Values from experiment

composition, source, cell volume [Å³]
"K4Na2Si6O15 (C2/c, 108 atoms per cell, 150 K, diffraction)", lab-measured, 1590